First-principles data

We ran PBEsol on tetragonal YSi2TaO8 (I-4m2) (sheared by +3% between the [001] and [110] axes) and found that its lowest zone-centre optic mode frequency (negative when imaginary) is 111.8 cm-1, its mean high-frequency relative permittivity is 4.193 and its long-wavelength index of refraction (isotropic average) is 2.048.
We ran PBEsol on GaAlN2 (P3m1) (+1% biaxial strain in the (0001) plane) and found that its lowest zone-centre optic mode frequency (negative when imaginary) is 184.2 cm-1, its isotropic average of the lattice thermal conductivity tensor at room temperature is 156.7 W/m·K, its κL (⊥ c, 300 K) is 178.4 W/m·K, its c-axis lattice thermal conductivity at room temperature is 113.1 W/m·K and its directionally averaged lattice thermal conductivity at room temperature without isotope scattering is 166.4 W/m·K.
When 2H-ScCuO2 (P63/mmc) is calculated with PET-OMAD-S (machine-learned potential), the lowest zone-centre optic mode frequency (negative when imaginary) is 32.02 cm-1.
When orthorhombic In3AlAsSb3 (Pmm2) is calculated with PET-OMAD-S (machine-learned potential), the lowest zone-centre optic mode frequency (negative when imaginary) is 39.44 cm-1.
When wurtzite AlN (at 8 GPa) is calculated with PET-OMat-S (machine-learned potential), the lowest zone-centre optic mode frequency (negative when imaginary) is 228.7 cm-1.
We ran PET-OMAD-S+D3(BJ) (machine-learned potential) on CdZnS2 (P-4m2) (+2.4% biaxial strain in the (001) plane) and found that its lowest zone-centre optic mode frequency (negative when imaginary) is 68.76 cm-1.
We ran LDA on sphalerite-type CdTe (under biaxial strain of +2% in the (001) plane) and found that its lowest zone-centre optic mode frequency (negative when imaginary) is 142.6 cm-1.
We ran r2SCAN on tetragonal TaNbC2 (P4/mmm) and found that its lowest zone-centre optic mode frequency (negative when imaginary) is 181.8 cm-1.
We ran GFN1-xTB (tight binding) on tetragonal Sn2GeSi (P-4m2) and found that its lowest zone-centre optic mode frequency (negative when imaginary) is 19.29 cm-1.
When orthorhombic SnSiO4 (Cmmm) (under biaxial strain of -3% in the (100) plane) is calculated with MACE-MPA-0 (machine-learned potential), the lowest zone-centre optic mode frequency (negative when imaginary) is 131.6 cm-1.
We ran MACE-MPA-0+D3(BJ) (machine-learned potential) on 3C-SiC (F-43m) (-2% biaxial strain in the (001) plane) and found that its lowest zone-centre optic mode frequency (negative when imaginary) is 777.3 cm-1.
We ran PBEsol on tetragonal NbMoGe4 (P4/mmm) and found that its lowest zone-centre optic mode frequency (negative when imaginary) is 127.1 cm-1, its e-ph resistivity at room temperature (I ∥ ab) is 16.98 μΩ-cm, its c-axis ρe-ph at room temperature is 53.26 μΩ-cm, its electron-phonon coupling constant λ is 0.212 and its mean free path le of conduction electrons at room temperature is 10.30 nm.
We ran r2SCAN on hexagonal close-packed Ag and found that its lowest zone-centre optic mode frequency (negative when imaginary) is 68.30 cm-1, its e-ph resistivity at room temperature (I ∥ ab) is 2.015 μΩ-cm, its c-axis ρe-ph at room temperature is 1.935 μΩ-cm, its electron-phonon coupling constant λ is 0.153 and its mean free path le of conduction electrons at room temperature is 44.36 nm. Measurements on Ag (Fm-3m) find a resistivity of 1.6 μΩ cm (bulk) and an electron–phonon coupling constant of 0.13 (recommended thermodynamic lambda). Measurements on Ag (cubic, Fm-3m) find a resistivity of 1.59 μΩ cm (293 K).
When rock-salt ScAs (under biaxial strain of -1.2% in the (001) plane) is calculated with r2SCAN, the lowest zone-centre optic mode frequency (negative when imaginary) is 228.0 cm-1, the e-ph resistivity at room temperature (I ∥ ab) is 15.39 μΩ-cm, the c-axis ρe-ph at room temperature is 17.04 μΩ-cm, the electron-phonon coupling constant λ is 0.100 and the mean free path le of conduction electrons at room temperature is 32.30 nm. Experimentally, unstrained ScAs (Fm-3m) has a resistivity of 219 μΩ cm (powder, 300 K, four-lead).
When AlB2-type ScB2 (P6/mmm) is calculated with PBE, the lowest zone-centre optic mode frequency (negative when imaginary) is 413.9 cm-1.
When hexagonal MoWN2 (P-6m2) is calculated with PET-OMat-S (machine-learned potential), the lowest zone-centre optic mode frequency (negative when imaginary) is 88.70 cm-1.